Simulation summary

Cs2HfSe3 (Cmcm) / r2SCAN+rVV10 / distance between the nearest hafnium and selenium atoms 2.47 Å / distance between the nearest cesium and selenium atoms 3.59 Å
Sr2GeO4 (P2_1/c), electrons as charge carriers / HSE06 with spin–orbit coupling / maximum S²σ/τ at 600 K 7.2 ×10¹⁰ W/(m K² s) / maximum S²σ/τ at 900 K 13 ×10¹⁰ W/(m K² s)
rutile WO2 / r2SCAN meta-GGA (remark: doubtful: the cells may differ in a second way, such as a distortion that only some of them made, so their differences needn't come from the stated change) / frequency of the highest optical mode at Γ in the computed cell 727.0 1/cm
Ge3Si4C3 (Cm), neutral point defect V(C) (site 1 of 3), 30 atoms per supercell / r2SCAN meta-GGA / electronic DOS in a window of about ±0.4 eV centered on the Fermi energy 0.165 states/eV per atom
LiCu2O2 (Pnma) / r2SCAN+U / formation energy per atom -1.2 eV/atom [experiment: formation enthalpy = -555.8 kJ/mol (powder, 298 K, HCl solution calorimetry at room temperature)]
Zr4Ge2CN (P-3m1) / r2SCAN meta-GGA / unscreened intraband plasma energy 5.04 eV / unscreened plasma energy (minimum over polarisation directions) 3.75 eV / lowest plasmon energy 18.26 eV / absorptance averaged over the solar spectrum in the opaque limit 42 % / daylight transmittance of a 10 nm film 25 % / hyperbolic spectral bandwidth Δ(ħω) 0.00 eV
Hf3Ni2PdAl3 (P-62m) / r2SCAN meta-GGA / Drude plasma frequency 2.96 eV / Fermi velocity vF (rms) 3.87 ×10⁵ m/s / ρ0 × λ 23.3 ×10⁻¹⁶ Ω m² / lowest Drude plasma frequency 1.09 eV / ωp,max 4.90 eV / resistivity–mean free path product along the best axis 9.01 ×10⁻¹⁶ Ω m²
HfTiTaFe (Fmmm) / MS-PBEl / electronic DOS in a window of about ±0.4 eV centered on the Fermi energy 1.010 states/eV per atom / degree of spin polarisation around EF -1.18 % / largest local spin magnetic moment μ_spin 1.103 μ_B